Computed values

Formula	Space group	Case	experimental value	Theory	Remark	Result
beta-MoSi2	P6222	-	MoSi2 (I4/mmm): Debye temperature = 759 K (single crystal, from elastic constants, from pulse-echo elastic constants at room temperature); MoSi2 (tetragonal, I4/mmm): Poisson's ratio = 0.165 (about 95% dense, 5.991 g/cc)	DFT-PBEsol	-	elastic constant C44 149.0 GPa; isotropic Poisson ratio (VRH) 0.210; longitudinal wave speed c_L in a polycrystal 8.260 km s⁻¹; isotropic aggregate V_S 5.004 km s⁻¹; Debye temperature (elastic) 696.0 K
orthorhombic BaGeSb	Cmcm	-	-	r2SCAN+rVV10	-	volume 32.1 A^3/atom
orthorhombic SnNiS	Pca2_1	-	-	DFT-r2SCAN	-	magnetic moment per atom 0.00 μB per atom
cubic Ga8Pt4Li	Pm-3m	-	-	DFT-r2SCAN	-	bandwidth of hyperbolic dispersion 0.00 eV; chroma C* 32; L* colour parameter 85; CIELAB red–green component 2; CIE b* 32; lowest of the three principal plasma energies 7.90 eV
Sc3In3SnSe7	R3	-	-	r2SCAN+rVV10	without LO-TO splitting	top zone-centre optical mode 265 1/cm
wurtzite ZnS	P6_3mc	(11-20) in-plane biaxial strain of -1%	unstrained ZnS (P63mc): electron mass = 0.28 m_e (experimental value quoted from Madelung's 1992 compilation)	rev-vdW-DF2	-	effective mass of electrons 0.18 m_0
YbAuGe	P63/mmc	-	-	DFT-PBE	-	ρ_calc 11.38 g/cc; energy above the convex hull of competing phases 43 meV per atom; E_coh 3.52 eV atom⁻¹; DOS at E_F 0.83 per eV per atom
rhombohedral OsLi4H6	R-3c	-	-	DFT-r2SCAN	-	formation enthalpy -0.48 eV atom⁻¹
WOSBr6	C2	-	-	r2SCAN+rVV10	-	volume 28.0 A^3/atom
trigonal AlBaGeH	P3m1	uniaxial strain ε = +1.6% along [0001]	-	DFT-PBEsol	-	calculated smallest direct gap 1.196 eV
zinc-blende ZnSe	F-43m	(001) in-plane biaxial strain of -2.4%	ZnSe (F-43m): electron mobility = 530 cm²/(V s) (300 K, undoped); unstrained ZnSe (zincblende, F-43m): hole mobility = 28 cm²/(V s) (300 K, intrinsic)	PBEsol on HSE06 bands+SOC	-	directionally averaged electron mobility at 300 K 832.6 cm2/V·s; electron mobility at 300 K averaged over directions in the strained plane 834.0 cm2/V·s; 300 K electron mobility, perpendicular to the plane of strain 830.0 cm2/V·s; hole mobility μ_h at 300 K (averaged over directions) 117.0 cm2/V·s; hole mobility at 300 K averaged over directions in the strained plane 131.4 cm2/V·s; p-type carrier mobility at 300 K, perpendicular to the plane of applied strain 87.97 cm2/V·s
trigonal Cu2NaCsSe2	P-3m1	-	-	DFT-HSE06	-	calculated direct gap E_g^dir 1.28 eV
orthorhombic Ti5MgSb2O16	Cmmm	-	-	DFT-r2SCAN	-	ρ_calc 4.91 g/cc; E_coh 5.94 eV atom⁻¹
tetragonal AlInMgTe4	I-4	-	-	r2SCAN+rVV10	-	magnetic moment per atom 0.00 μB per atom
tetragonal AlBP2	P-4m2	uniaxial strain ε = -2% along [100]	-	PBE+D3	-	volume 15.6 A^3/atom
Ca2Mo3N7	P-421m	-	-	DFT-r2SCAN	the magnetic order is undecided	magnetic moment per atom 0.07 μB per atom